Simulation summary

1. orthorhombic BaAg₂SiS₄ (I222, orthorhombic): r2SCAN calculated band-gap energy 1.4 eV; vs experiment: BaAg2SiS4 (I-42m): band gap = 2.2 eV (powder, diffuse reflectance)
2. NaF3 (R-3m): GW (G₀W₀@HSE06) calculated band-gap energy 7.6 eV
3. monoclinic HfGeN₂O (Cc, monoclinic), (001)-plane biaxial strain: -1.5%: evGW0@PBEsol calculated band-gap energy 5.0 eV
4. orthorhombic iron aluminum boride (Fe₂AlB₂) (Cmmm, orthorhombic), +3.6% [100] uniaxial strain: HSE06 calculated band-gap energy 0.0 eV; vs experiment: unstrained Fe2AlB2 (Cmmm): band gap = 0 eV (metallic, no gap)
5. monoclinic rubidium gold copper selenide (Rb₂AuCuSe₂) (C2/m, monoclinic): evGW0@r2SCAN calculated band-gap energy 2.4 eV
6. monoclinic CuF₂·2H₂O (C2/m, monoclinic): r2SCAN+rVV10 calculated band-gap energy 1.9 eV
7. rhombohedral rubidium potassium lanthanum chloride (RbK₂LaCl₆) (R3, rhombohedral), +4.5% [0001] uniaxial strain: PBEsol calculated band-gap energy 4.8 eV
8. Sc6Bi2SbTe3 (C2/m): r2SCAN+SOC calculated band-gap energy 0.0 eV
9. trigonal RbSb(PO₄)₂ (P3̄, trigonal): HSE06 calculated band-gap energy 5.2 eV
10. tetragonal Rb₂MnCl₄ (rubidium tetrachloromanganate(II)) (I4/mmm, tetragonal): HSE06 calculated band-gap energy 4.0 eV
11. Cu2VO5 (P-3m1): r2SCAN calculated band-gap energy 0.0 eV
12. KNb5O13 (Pbcm): HSE06 calculated band-gap energy 4.0 eV
13. tetragonal rubidium barium tantalum oxide (Rb₂BaTa₂O₇) (I4/mmm, tetragonal): HSE06 calculated band-gap energy 3.6 eV
14. rhombohedral intermetallic Y₂Mn₂Cu₁₅ (R3̄m, rhombohedral): r2SCAN calculated band-gap energy 0.0 eV
15. monoclinic K₂Cr₃Cl₂F₆ (P2₁/c, monoclinic): r2SCAN+U calculated band-gap energy 2.2 eV
16. trigonal zinc beryllium telluride (ZnBe₄Te₅) (P3m1, trigonal): HSE06 calculated band-gap energy 2.4 eV